- Tl$_2$AgBr$_2$Cl (space group Cmc2$_1$, orthorhombic): HSE06 hybrid DFT computed band-gap energy 3.3 eV
- Ti$_6$TlBi (space group Pm$\bar{3}$, cubic): r2SCAN meta-GGA computed band-gap energy 0.0 eV
- ScY$_2$LuO$_6$ (space group P3m1, trigonal): SCAN+rVV10 computed band-gap energy 4.1 eV
- Ti3Au (space group Pm-3n), on the lattice of Zr3Au: r2SCAN meta-GGA computed band-gap energy 0.0 eV [experiment: unstrained Ti3Au (A15, Pm-3n): band gap = 0 eV (a metal, no gap)]
- NiPd$_5$Se$_8$ (space group F$\bar{4}$3m, cubic): r2SCAN meta-GGA computed band-gap energy 0.0 eV
- Sn3PO4F3 (space group R3): DD-r2SCANH computed band-gap energy 6.2 eV [experiment: band gap = 4.31 eV (powder, 295 K, diffuse reflectance)]
- LaCuTe$_2$ (space group P2/m, monoclinic): HSE06 hybrid DFT computed band-gap energy 1.0 eV
- AgPS (space group Pnma, orthorhombic), 0.5 GPa: r2SCAN meta-GGA computed band-gap energy 0.4 eV
- NiRh2Se2 (space group Ibam): HSE06 hybrid DFT computed band-gap energy 0.0 eV
- Sr2BiSbO6 (space group R-3), at 4 GPa: HSE06 hybrid DFT computed band-gap energy 3.4 eV
- BeCd$_3$S$_4$ (space group P$\bar{4}$3m, cubic): evGW0@r2SCAN computed band-gap energy 3.0 eV
- aluminium antimonate (space group Cmmm, orthorhombic): mBJ computed band-gap energy 3.5 eV
- MgZn$_5$Se$_6$ (space group Pmm2, orthorhombic): HSE06 hybrid DFT computed band-gap energy 2.6 eV
- CaPd$_2$Cu$_3$ (space group Cmmm, orthorhombic): r2SCAN meta-GGA computed band-gap energy 0.0 eV
- KHgCoCl$_5$ (space group C2/c, monoclinic): r2SCAN+U+rVV10 computed band-gap energy 2.4 eV
- NiPtGe (space group P4/nmm): r2SCAN meta-GGA computed band-gap energy 0.0 eV
- H$_2$TeCl$_6$ (space group C2/c, monoclinic): HSE06 hybrid DFT computed band-gap energy 3.8 eV
- Zr$_3$Ti$_3$Te$_4$ (space group Amm2, orthorhombic), uniaxially strained by +1% along [100]: HSE06+D3(BJ) computed band-gap energy 0.0 eV
- ZrSnSe$_2$ (space group R$\bar{3}$m, rhombohedral): HSE06 hybrid DFT computed band-gap energy 0.0 eV
- manganese silicon nitride (space group R$\bar{3}$m, rhombohedral), constrained to the MnCN$_2$ lattice: vdW-DF-C09 computed band-gap energy 0.0 eV [experiment: unstrained MnSiN2 (Pna21): band gap = 3.5 eV (powder, diffuse reflectance)]
- Cs2Eu(CO3)2 (space group R-3m): HSE06 hybrid DFT computed band-gap energy 2.9 eV
- Sr(OH)Cl·4H$_2$O (space group P$\bar{1}$, triclinic): r2SCAN+rVV10 computed band-gap energy 5.3 eV
- rock-salt magnesia, +3.6% (110) biaxial strain: vdW-DF-cx computed band-gap energy 3.7 eV [experiment: unstrained MgO (rock-salt, Fm-3m): band gap = 7.8 eV (approximate)]
- Ta$_2$BSe$_2$ (space group R$\bar{3}$m, rhombohedral), two-dimensional structure, 3-layer slab: HISS computed band-gap energy 0.0 eV
- TiIrCdAl (space group F$\bar{4}$3m, cubic): CAM-B3LYP computed band-gap energy 2.7 eV
- KHO (space group Cmc2$_1$, orthorhombic): DFT (PBEsol) computed band-gap energy 3.9 eV
- ScInN$_2$ (space group R$\bar{3}$m, rhombohedral), 10 GPa: HSE06 hybrid DFT computed band-gap energy 3.1 eV
- CrNb$_{12}$O$_8$ (space group P4/mmm, tetragonal): r2SCAN meta-GGA computed band-gap energy 0.0 eV
- Ba4Mg3Zn (space group P4/mmm), +1.2% biaxial strain in the (001) plane: r2SCAN+SOC computed band-gap energy 0.0 eV
- YScIrZn (space group F$\bar{4}$3m, cubic), (110) surface plane, film thickness 9.5 Å: HSE06 hybrid DFT computed band-gap energy 0.0 eV
- Cs$_2$RbAu$_3$Bi$_2$ (space group R$\bar{3}$m, rhombohedral): HSE06 hybrid DFT computed band-gap energy 1.5 eV
- Na$_4$Nd$_3$TmS$_8$ (space group R$\bar{3}$m, rhombohedral): HSE06 hybrid DFT (remark: 4f levels left out) computed band-gap energy 3.0 eV